Within DFT-PBE, SrMg2Sb2 (space group P-3m1) is found to have a volume of 31.0 Å³ per atom. Experiment gives it a volume of 29.96 Å³/atom (diffraction). Within DFT-r2SCAN, AlRh (space group P63/mmc) is found to have a volume of 13.9 Å³ per atom. Within DFT-r2SCAN, CN2Sn (space group R-3m) is found to have a volume of 16.2 Å³ per atom. Within r2SCAN+rVV10, RbTe9 (space group C2) (non-spin-polarized) is found to have a volume of 39.1 Å³ per atom.